Calculated properties

Within r2SCAN meta-GGA, hexagonal AlPdY (P6̄2m) is found to have an electron–phonon mass-enhancement parameter λ of 0.51, a relative contribution of the three lowest phonon branches to λ of 26 %, a T_c of 1.0 K, a superconducting Tc from anisotropic theory of 1.2 K, a T_c^McMillan of 1.2 K and an Allen–Dynes T_c of 1.2 K.

Within DFT (PBEsol), Fe3Co4Ge2 (P-3m1) is found to have an EPC constant λ for minority-spin electrons of 0.34 and a minority-spin transport electron-phonon coupling constant of 0.30.

RhHoGe₂ (Immm) was studied in r2SCAN meta-GGA, where its electron–phonon mass-enhancement parameter λ equals 0.34, its relative contribution of the three lowest phonon branches to λ equals 19 %, its T_c (superconducting, no 4f moments) equals 0.00 K, its superconducting transition temperature from an anisotropic calculation without 4f moments equals 0.00 K, its renormalized Sommerfeld coefficient γ_0(1 + λ_ep) equals 3.0 mJ/(K² mol of formula units) and its total DOS at the Fermi level (both spins) equals 0.24 per eV per atom.

Pd₅Ba (P6/mmm) was studied in r2SCAN meta-GGA, where its electron–phonon mass-enhancement parameter λ equals 0.38, its relative contribution of the three lowest phonon branches to λ equals 36 %, its T_c equals 0.12 K, its superconducting Tc from anisotropic theory equals 0.24 K, its T_c^McMillan equals 0.15 K and its Allen–Dynes T_c equals 0.15 K.

Al₂IrBa (Cmcm) was studied in PBEsol+SOC, where its electron–phonon mass-enhancement parameter λ equals 0.42, its relative contribution of the three lowest phonon branches to λ equals 24 %, its T_c equals 0.35 K, its superconducting Tc from anisotropic theory equals 0.35 K, its T_c^McMillan equals 0.43 K and its Allen–Dynes T_c equals 0.43 K.

Within r2SCAN meta-GGA, Rh₂Lu Laves phase is found to have an electron–phonon mass-enhancement parameter λ of 0.33, a relative contribution of the three lowest phonon branches to λ of 24 %, a T_c of 0.00 K, a superconducting Tc from anisotropic theory of 0.00 K, a renormalized Sommerfeld coefficient γ_0(1 + λ_ep) of 4.6 mJ/(K² mol of formula units) and a total DOS at the Fermi level (both spins) of 0.49 per eV per atom. Experimentally, it has a superconducting temperature of 1.3 K (Laves).

AlB2-type magnesium diboride (P6/mmm) was studied in r2SCAN meta-GGA, where its electron–phonon mass-enhancement parameter λ equals 0.67, its relative contribution of the three lowest phonon branches to λ equals 10 %, its T_c equals 15 K, its superconducting Tc from anisotropic theory equals 39 K, its T_c^McMillan equals 16 K and its Allen–Dynes T_c equals 17 K. When it is measured, the electron–phonon coupling constant is 0.89 (polycrystal, 87.7% dense, by McMillan's formula, McMillan formula with Tc = 39 K) and the superconducting temperature is 39 K (maximum Tc).

Within r2SCAN meta-GGA, Mg₈LaCa₃ (R3m) is found to have an electron–phonon mass-enhancement parameter λ of 0.27, a relative contribution of the three lowest phonon branches to λ of 28 %, a T_c of 0.00 K, a superconducting Tc from anisotropic theory of 0.00 K, a renormalized Sommerfeld coefficient γ_0(1 + λ_ep) of 22 mJ/(K² mol of formula units) and a total DOS at the Fermi level (both spins) of 0.62 per eV per atom.

Within r2SCAN meta-GGA, Rh2Sb (Pnma) is found to have an electron–phonon mass-enhancement parameter λ of 0.35, a relative contribution of the three lowest phonon branches to λ of 18 %, a T_c of 0.00 K, a superconducting Tc from anisotropic theory of 0.10 K, a renormalized Sommerfeld coefficient γ_0(1 + λ_ep) of 5.5 mJ/(K² mol of formula units) and a total DOS at the Fermi level (both spins) of 0.57 per eV per atom.